DFT results

Q: What does r2SCAN+rVV10 give for RbTl3Br8 in C2/m?
A: The average electron effective mass is 1.40 m0.

Task: estimate the HSE06 + spin-orbit coupling result for positive charge carriers (holes) in Ag$_{2}$HgSe$_{3}$SiTe in Cm.
Answer: maximum power factor per unit relaxation time (PF/τ) at room temperature 17 ×10¹⁰ W/(m K² s), maximum power factor per unit relaxation time (PF/τ) at 600 K 32 ×10¹⁰ W/(m K² s) and maximum power factor per unit relaxation time (PF/τ) at 900 K 44 ×10¹⁰ W/(m K² s)

Q: What does DFT-r2SCAN give for La3Ni2Ga3 in P-62m?
A: The interband contribution to ε$_{2}$ at 3 eV is 12 and the interband contribution to ε$_{2}$ at 5 eV is 7.2.

Task: estimate the r2SCAN+rVV10 result for As$_{3}$Te$_{4}$Y$_{8}$Zn in R$\bar{3}$m.
Answer: interband contribution to ε$_{2}$ at 3 eV 8.1 and interband contribution to ε$_{2}$ at 5 eV 9.7

Q: What does DFT-r2SCAN give for Ga$_{4}$La$_{2}$PdPt$_{3}$ in P$\bar{4}$m2?
A: The interband contribution to ε$_{2}$ at 3 eV is 7.8 and the interband contribution to ε$_{2}$ at 5 eV is 7.1.

Q: What does DFT-r2SCAN give for Co$_{3}$CuZr$_{4}$ in Pmm2?
A: The mean Bader atomic volume of zirconium is 14.9 Å^3, the mean Bader atomic volume of cobalt is 18.5 Å^3 and the mean Bader atomic volume of copper is 18.1 Å^3.

Task: estimate the DFT-r2SCAN result for a-In$_{2}$O$_{3}$–HfO$_{2}$–SnO$_{2}$ (37.9 mol% In$_{2}$O$_{3}$, 40 mol% HfO$_{2}$, 22.1 mol% SnO$_{2}$) (remark: a learned potential made the glass).
Answer: static relative permittivity ε$_{r}$ 16.138

Task: estimate the DFT-HSE06 result for a (110) slab of Hf$_{4}$MnRh$_{3}$ in P4/mmm (6.8 Å film).
Answer: density of states within about 0.2 eV of the Fermi energy 0.452 states/eV per atom, spin polarization near the Fermi level -9.47 % and max. atomic spin moment m$_{s}$ 3.764 μB

Q: What does DFT-r2SCAN give for MgNiPdY in F$\bar{4}$3m?
A: The DOS at the Fermi level is 0.60 per eV per atom.

Task: estimate the DFT-r2SCAN result for CuLaMgS$_{3}$ in P2$_{1}$/m (at 300 K).
Answer: intragrain lattice thermal conductivity along a for a grain size of 100 nm 1.0 W/mK, grain-interior phonon thermal conductivity parallel to b at 100 nm grain size 2.5 W/mK and lattice thermal conductivity κ$_{L}$ of an individual 100 nm crystallite along the c axis 1.4 W/mK

In the lab, Pb2CoTeO6 (Fm-3m) shows a volume of 12.82 Å³/atom (diffraction).
Task: estimate the r2SCAN+U result for Pb2CoTeO6 in R-3.
Answer: cell volume per atom 12.9 Å3/atom

Task: estimate the r2SCAN with HSE06 band edges result for interstitial lithium (Li$_\text{i}$) in baddeleyite-type titanium dioxide in P2$_{1}$/c (in the growth that favours it most) (remark: further charges may be stable).
Answer: formation energy (charge +1, Fermi level at VBM) -1.35 eV

Q: What does DFT-r2SCAN give for In$_{3}$K$_{2}$ in I4/mmm?
A: The in-plane (ab) hole effective mass is 0.84 m0 and the c-axis hole effective mass is 0.35 m0.

Task: estimate the DFT-r2SCAN result for AuPd$_{3}$ in Pmmn.
Answer: DOS at the Fermi level 1.13 per eV per atom

Task: estimate the DFT-HSE06 result for Ta$_{2}$W$_{3}$ in P4/mmm.
Answer: calculated energy gap 0.00 eV

Q: What does DFT-r2SCAN give for ZrPdCuIn in F-43m?
A: The zirconium 4d occupation number per atom is 3.1, the centroid of the occupied Zr 4d PDOS (E$_{F}$ = 0) is -2.35 eV, the palladium 4d occupation number per atom is 9.2, the centroid of the occupied Pd 4d PDOS (E$_{F}$ = 0) is -3.54 eV, the copper 3d occupation number per atom is 9.7 and the centroid of the occupied Cu 3d PDOS (E$_{F}$ = 0) is -3.16 eV.

Task: estimate the r2SCAN with HSE06 band edges result for antisite beryllium on the silicon sublattice (Be$_\text{Si}$) in Ag$_{2}$BeSe$_{4}$Si in I$\bar{4}$ (in the growth that favours it most) (remark: further charges may be stable).
Answer: E$_{form}$ (E$_{F}$ at midgap) 0.52 eV

Task: estimate the r2SCAN+rVV10 result for GeI$_{8}$Na$_{3}$Tl$_{3}$ in R$\bar{3}$m.
Answer: calculated energy gap 2.64 eV

Q: What does DFT-r2SCAN give for Cm2GeMoO8 in I-4?
A: The m$_{e}$* (∥ ab) is 2.7 m0 and the m$_{e}$*[001] is 35 m0.

Q: What does r2SCAN+rVV10 give for Mn$_{3}$Th$_{2}$V in P6$_{3}$/mmc?
A: The cell volume per atom is 19.9 Å3/atom.

Q: What does DFT-HSE06 give for substitutional tantalum on the chromium site (Ta$_\text{Cr}$) (site 3 of 3) in Ba$_{5}$Cr$_{5}$O$_{14}$ in P$\bar{3}$m1 (1 in 5) (remark: not the ground state)?
A: The max. atomic spin moment m$_{s}$ is 2.834 μB.

Q: What does r2SCAN+U give for CrWO4 in Cmmm?
A: The a-axis CTE at room temperature is 2.5 ppm/K, the b-axis CTE at room temperature is 3.6 ppm/K and the lattice thermal expansion coefficient (1/c)(dc/dT) at room temperature is 4.8 ppm/K.

Q: What does DFT-r2SCAN give for Au$_{6}$InLi in P$\bar{6}$m2?
A: The closest Au–Au contact distance is 2.85 Å, the minimum gold–indium bond distance d$_{min}$ is 2.90 Å and the minimum lithium–gold bond distance d$_{min}$ is 2.90 Å.

Task: estimate the r2SCAN+D3(BJ)-ATM result for C$_{6}$H$_{4}$BrNO in P2$_{1}$/c (at 6 GPa).
Answer: average electron effective mass 2.38 m0